According to DFT (PBEsol), Li4PbSb2 [R-3m] (remark: doubtful) has a total (electronic + ionic) dielectric constant of 38.7.
According to DFT (PBEsol), alpha-cristobalite germanium dioxide [P41212, tetragonal] (+0.75% [100] uniaxial strain) has a total (electronic + ionic) dielectric constant of 5.7. As measured, unstrained GeO2 (P42/mnm) has a static permittivity of 14.5 (single crystal, in the basal plane, infrared reflectance).